DFT results

Formula; Symmetry; Case; expt.; Theory; Remark; Result
Ca3Ni3PdO8; R-3m; at 300 K; -; r2SCAN+U; -; "third-order anharmonic force in classically sampled thermal configurations as a percent of the harmonic force 15; four-phonon share of heat-carrying phonon scattering in per cent 4; tunnelling contribution as a percentage of thermal conductivity 5"
a-Co₄₉B₂₆Fe₂₅; -; -; -; r2SCAN; a learned potential made the glass; density 7.85 g cm⁻³
CaTiPb2O6; P4mm; -; -; r2SCAN; -; cell volume per atom 14 Å³ per atom
NaSi2N3; Cmc21; -; -; r2SCAN shifted to the HSE06 gap; -; "long-wavelength index of refraction 1.93; high-frequency dielectric constant ε_∞ 3.72; optical constant n at 589 nm 1.96; long-wavelength birefringence 0.052; birefringence (λ = 589 nm) 0.058; ν_d 48"
Sc₄As₃S; Cmmm; -; -; PBEsol; -; cell volume per atom 19 Å³ per atom
Ta₂W₂Ru; P1̄; -; -; HSE06; -; cell volume per atom 16 Å³ per atom
Ba3Ga2O6; I4/mmm; holes; -; r2SCAN with spin–orbit coupling; -; "maximum S²σ/τ at 300 K 8.5 ×10¹⁰ W/(m K² s); maximum S²σ/τ at 600 K 22 ×10¹⁰ W/(m K² s); maximum S²σ/τ at 900 K 39 ×10¹⁰ W/(m K² s)"
Pd₆Ga₂Sb; P6̄2m; -; -; r2SCAN; -; product of resistivity and electron mean free path along the least favourable axis 15.2 ×10⁻¹⁶ Ω m²
K₆Na₃GaSb₄; P6₃/mmc; substitutional carbon impurity at the antimony site, Wyckoff position 6h (0.48, 0.96, 0.25); -; r2SCAN+rVV10 with HSE06 band edges; -; "unpaired-spin count for q = +2 1; unpaired-spin count for q = 0 1; unpaired-spin count for q = -1 0.00"
gallium nitride/Sr₀.₉Tb₀.₁O₁.₀₅ interface; -; -; -; r2SCAN with hybrid band edges; "a learned potential made the glass; this method failed a lab check: barrier for electrons; 4f levels left out"; electron injection barrier 1.128 eV
cubic tantalum carbide (100)/hexagonal Nb₂AlC (0001) interface; -; -; -; r2SCAN+rVV10; -; "ideal work of separation (W_sep) 4.07 J/m²; shortest interatomic distance across the interface 2.26 Å; contact potential difference Φ(TaC) − Φ(Nb₂AlC) -1.15 eV"
NaAg5F8; C2; -; -; r2SCAN; -; "hole band mass in a direction inclined at 9° to [001] 3.5 m_0; m*_h,b 4.8 m_0; hole effective mass m_h* at 9° from the (100) normal 10 m_0"
Ru₄Ga₃Ge; Pmmm; -; -; r2SCAN; -; "C11 351 GPa; C12 164 GPa; C13 163 GPa; C22 358 GPa; C23 156 GPa; C33 357 GPa"
cubic cesium sodium iron chloride; -; -; band gap = 2.48 eV (cubic ordered double perovskite, single crystal, 90 K, optical absorption); B3LYP; -; theoretical min. direct gap 3.15 eV
K3Y(BO3)2; Pnnm; -; -; r2SCAN; -; effective mass of electrons 0.57 m_0
HoBi₂O₄Br; P4/mmm; at 300 kelvin; -; r2SCAN; -; "phonon thermal conductivity 6.8 W/m·K; isotopically pure lattice thermal conductivity 6.8 W/m·K; lattice contribution to the thermal conductivity with 100 nm grains 4.8 W/m·K; lattice thermal diffusivity (D_lat) 3.3 mm²/s; constant-volume heat capacity 2.05 MJ/(m³ K); anharmonic phonon line width in % of frequency (heat-capacity-weighted average) 2.7"
La₂Y₄Li₅Cu; I4/mmm; -; -; PBEsol; -; cell volume per atom 25 Å³ per atom
HfTeF₂; R3m; -; -; PET-MAD-S 1.6 (machine-learned potential); -; lowest zone-centre optic mode frequency (negative when imaginary) 117.8 cm-1
HgBeSe₂; Pna2₁; substitutional bromine impurity at the selenium site, on the 4a site, fractional coordinates 0.05, 0.6, 0.67; -; r2SCAN with HSE06 band edges; further charges may be stable; "(-/+) level relative to the valence band maximum 1.84 eV; (-/+) level's depth below the conduction band minimum 0.08 eV"
SrRu₂Ga₂C; P4/mmm; -; -; r2SCAN; -; "optical absorption per unit volume of a small spherical particle in water between 400 and 700 nm 17 μm²/μm³; optical absorption per unit volume of a small spherical particle in water between 700 and 1350 nm 5.3 μm²/μm³"
VW₃Se₈; P6̄m2; at 600 kelvin; -; r2SCAN+rVV10; -; "median heat-carrier speed in the least thermally conductive direction 1.3 km s⁻¹; τ_median of heat carriers along the axis of smallest κ 73 ps"
non-crystalline Li₂O-doped Al₂O₃ (20 mol% Li₂O); -; -; -; r2SCAN+rVV10; a learned potential made the glass; density 2.90 g cm⁻³
SnGe₂F₈; C2/m; conduction electrons; -; HSE06 with spin–orbit coupling; -; "maximum S²σ/τ at 300 K 18 ×10¹⁰ W/(m K² s); maximum S²σ/τ at 600 K 35 ×10¹⁰ W/(m K² s); maximum S²σ/τ at 900 K 51 ×10¹⁰ W/(m K² s)"
Sr4CoIr3O12; P-1; -; -; r2SCAN+U; -; "product of resistivity and electron mean free path along the least favourable axis 166 ×10⁻¹⁶ Ω m²; degree of spin polarization of the current -99 %"
YCo₂Ge₂; P4/nmm; -; -; r2SCAN; -; E_f -0.5 eV atom⁻¹
Pt₂ZnGa₃; Pmc2₁; -; -; r2SCAN; -; theoretical band gap including spin-orbit coupling 0.00 eV
Cs2TiF2I4; C2/m; -; -; r2SCAN; -; "density 3.989 g cm⁻³; average nearest-neighbor distance 2.552 Å; unit-cell parameter a 13.22 Å; lattice parameter b 8.303 Å; cell length c 8.069 Å; conventional-cell β 126.2 deg"
CaSc4O6; Cmcm; -; -; r2SCAN; -; "elastic shear modulus 83.3 GPa; Young's modulus E 213 GPa; negative ratio of transverse to axial strain 0.28; density 4.11 g cm⁻³; modulus of hydrostatic compression 161 GPa; universal anisotropy factor A_U 0.43"
Cu₃Al₃Se₄S₂; Cm; -; -; HSE06; -; "m_h* (harmonic average over directions) 0.433 m_0; ΔE_mix vs. P3m1 CuAlSe₂ and P3m1 CuAlS₂ 3.159 meV per atom"
Mn3O5(OH); Cm; -; -; r2SCAN+U; -; "VBM offset between the two spin channels 0.70 eV; absolute difference between majority- and minority-spin CBM energies 0.27 eV"
ScCo₃Ru₃P₄; P6̄m2; -; -; r2SCAN; -; density of states at the Fermi level 0.47 per eV per atom
KScTeSe; R3m; at 600 kelvin; -; r2SCAN+rVV10; -; "frequency at 50% cumulative lattice thermal conductivity 64 cm-1; frequency at 90% cumulative lattice thermal conductivity 138 cm-1"